First-principles data

Compound & Space group & System & Functional & Volume [Å³/atom] & experiment \\
\hline
AlN (aluminum nitride) & - & under biaxial strain of +2.4% in the (0001) plane & PBEsol & 11 & unstrained AlN (P63mc): volume = 10.43 Å³/atom (diffraction) \\
Na2Be2AsP & P4mm & - & r2SCAN & 16 & - \\